DFT results

Q: What does DFT (r2SCAN) give for the O 1s core level of BaCuP2O7 [P-1] (reference: IrO2, in space group 136)?
A: The binding energy from the valence band top is 529.82 eV, the binding energy shift is -0.18 eV, the initial state part of the shift is -2.76 eV and the screening part of the shift is 2.58 eV.

Q: What does DFT (r2SCAN) give for tetragonal In4GaBi [P4/mmm]?
A: The states at the Fermi level is 0.44 per eV per atom.

Task: estimate the DFT (r2SCAN) result for tetragonal Ta2MnRu3 [P4/mmm].
Answer: bulk modulus 214 GPa

Q: What does DFT (r2SCAN) give for orthorhombic Ag2In [Cmcm] ((001) in-plane biaxial strain of -1.5%) (remark: doubtful: the k-mesh, or the interpolation on it, may be too coarse)?
A: The lowest optical phonon at the zone centre (negative if imaginary) is 59.68 cm⁻¹.

Task: estimate the DFT (r2SCAN) result for hexagonal Cu3Au3Ga [P6_3/m].
Answer: mean Bader charge (Cu) 0.20 e, mean Bader charge (Au) -0.37 e and mean Bader charge (Ga) 0.51 e

Task: estimate the r2SCAN shifted to the HSE06 gap + spin-orbit coupling result for CaBiGaB2O7 [Cmm2].
Answer: onset of direct absorption at 1 per μm 4.49 eV, calculated onset above band gap 0.17 eV, onset of direct absorption at 10 per μm 4.49 eV, direct absorption at 589 nm 0.00 per μm and efficiency of an ideal solar cell 0.5 μm thick by direct absorption 0.0 %

Task: estimate the DFT (r2SCAN) result for WC-type molybdenum phosphide.
Answer: elastic constant (C11) 367 GPa, elastic constant (C12) 125 GPa, elastic constant (C13) 152 GPa, elastic constant (C33) 515 GPa and elastic constant (C44) 175 GPa

Task: estimate the r2SCAN+rVV10 result for trigonal ScAgPo2 [P-3m1] (T = 300 K).
Answer: frequency below which heat is carried (50%) 38 cm-1 and frequency below which heat is carried (90%) 165 cm-1

Q: What does DFT (r2SCAN) give for orthorhombic Ti3SiC [Pnma]?
A: The electrons per atom (filled shells, Ti 3d) is 2.9, the band centre from the Fermi level (filled shells, Ti 3d) is -1.99 eV, the electrons per atom (filled shells, Si 3p) is 3.2, the band centre from the Fermi level (filled shells, Si 3p) is -2.97 eV, the electrons per atom (filled shells, C 2p) is 3.4 and the band centre from the Fermi level (filled shells, C 2p) is -3.42 eV.

Task: estimate the hybrid DFT (HSE06) result for cubic CdS (110) on a tetragonal ZnSnAs2 (110) substrate (remark: not checked against measurements).
Answer: valence offset (film less substrate) -1.44 eV and conduction offset (film less substrate) 0.00 eV

Q: What does r2SCAN+rVV10 give for interstitial O in Bi12NbO20 [I23]?
A: The binding energy of one added O atom is 3.63 eV, the volume that one added O atom takes up is 9.6 Å³ and the change of the cell's net moment with one O atom added is 0.00 μB.

Q: What does r2SCAN+rVV10 give for monoclinic RhBi2 [C2/m]?
A: The interband ε2 (3 eV) is 17 and the interband ε2 (5 eV) is 8.2.

Q: What does DFT (r2SCAN) give for hexagonal SrCuSn [P-6m2]?
A: The electrons per atom (filled shells, Cu 3d) is 9.8, the band centre from the Fermi level (filled shells, Cu 3d) is -2.81 eV, the electrons per atom (filled shells, Sn 5s) is 1.7, the band centre from the Fermi level (filled shells, Sn 5s) is -7.24 eV, the electrons per atom (filled shells, Sn 5p) is 3.7 and the band centre from the Fermi level (filled shells, Sn 5p) is -1.85 eV.

Q: What does DFT (r2SCAN) give for monoclinic Mg2ZnAl [Cm]?
A: The plasma frequency is 8.25 eV, the rms Fermi velocity is 11.6 ×10⁵ m/s, the resistivity times mean free path is 8.83 ×10⁻¹⁶ Ω m², the lowest plasma frequency is 7.51 eV, the highest plasma frequency is 9.01 eV and the resistivity times mean free path along best axis is 7.65 ×10⁻¹⁶ Ω m².

Task: estimate the r2SCANh result for BaNiF4 [Cmc21].
Answer: volume 14 Å³ per atom
In the lab, BaNiF4 (Cmc21) shows a volume of 14.59 Å³/atom (296 K, diffraction).

Q: What does DFT (r2SCAN) give for B1 barium oxide?
A: The bulk modulus is 76 GPa.
When it is measured, the bulk modulus is 69 GPa (NaCl type, mean cation polyhedral modulus, equals crystal's by symmetry).

Task: estimate the r2SCAN+rVV10 result for AlB2-type YSi2 (10-10) on top of tetragonal CaHI (001).
Answer: shortest distance across 3.79 Å and interface dipole 0.36 eV

Task: estimate the r2SCAN+rVV10 result for BaLa2Se4 [Pnma] (at 300 K).
Answer: frequency below which heat is carried (50%) 40 cm-1 and frequency below which heat is carried (90%) 99 cm-1

Q: What does DFT (r2SCAN) give for rhombohedral MgZnTi2O6 [R3]?
A: The rms displacement at 298 K (O, c) is 0.076 Å and the rms displacement at 298 K (O, perpendicular to c) is 0.070 Å.

Task: estimate the DFT (LDA) result for triclinic C16H11ISe [P1] (remark: doubtful).
Answer: hole mass (harmonic mean over directions) 5.162 m_e

Q: What does r2SCAN shifted to the HSE06 gap give for monoclinic CaPtF5 [C2/c]?
A: The calculated onset above band gap is 0.08 eV, the onset of direct absorption at 10 per μm is 3.05 eV, the direct absorption at 589 nm is 0.00 per μm and the efficiency of an ideal solar cell 0.5 μm thick by direct absorption is 3.9 %.

Task: estimate the r2SCAN shifted to the HSE06 gap result for SrSbO2Te [Cmcm].
Answer: refractive index at 589 nm (along a) 0.60, refractive index at 589 nm (along b) 2.31 and refractive index at 589 nm (along c) 0.45

Q: What does DFT (r2SCAN) give for tetragonal PtNi4 [I4/m] (uniaxially strained by -3% along [110])?
A: The lowest optical phonon at the zone centre (negative if imaginary) is 156.0 cm⁻¹.

Task: estimate the DFT (r2SCAN) result for orthorhombic CsNa2Ge2Cl7 [Fmm2].
Answer: net magnetic moment 0.0 μB per atom

Q: What does HSE06 + spin-orbit coupling give for conduction-band electrons in monoclinic In(TeO3)Cl [P2_1/c]?
A: The Seebeck coefficient at 300 K (doping 1e+18 per cm³) is -517 μV/K, the Seebeck coefficient at 300 K (doping 1e+19 per cm³) is -322 μV/K, the Seebeck coefficient at 300 K (doping 1e+20 per cm³) is -153 μV/K and the Seebeck coefficient at 300 K (doping 1e+21 per cm³) is -70 μV/K.

Task: estimate the RPBE result for the (111) surface of AcN2 [C2/c].
Answer: adsorption energy of H by RPBE -0.36 eV

Task: estimate the DD-RSH-CAM result for a Mg-on-In substitution in tetragonal indium(III) telluride [I4_1md] (remark: further charges may be stable).
Answer: transition level above valence band (+1/-1) 0.33 eV and transition level below conduction band (+1/-1) 1.98 eV

Q: What does r2SCAN+D3(BJ) give for CCl2F2 [Fdd2] (at 1.5 GPa)?
A: The calculated smallest direct gap is 5.966 eV.

Task: estimate the hybrid DFT (HSE06) result for Na4Ga3Ge3O12(BH4) [P-43n].
Answer: calculated band gap 5.6 eV

Task: estimate the PET-OMAD-S (machine-learned potential) result for AlB4P3As2 [R3m] (at 6 GPa).
Answer: lowest optical phonon at the zone centre (negative if imaginary) 78.44 cm⁻¹

Task: estimate the r2SCAN+rVV10 shifted to the HSE06 gap result for monoclinic La2SnSe4 [C2/m].
Answer: refractive index at 589 nm (at 26° from a) 3.38, refractive index at 589 nm (along b) 3.56 and refractive index at 589 nm (at 53° from c) 3.80

Task: estimate the DFT (r2SCAN) result for Heusler ErAg2In.
Answer: unscreened plasma energy of free electrons 5.04 eV, lowest plasmon 11.95 eV, plasmonic quality −ε1/ε2 at 633 nm 0.01, sunlight absorbed by an opaque piece 42 %, daylight through a 10 nm film 23 % and mean interband ε2 from 800 to 2500 nm 19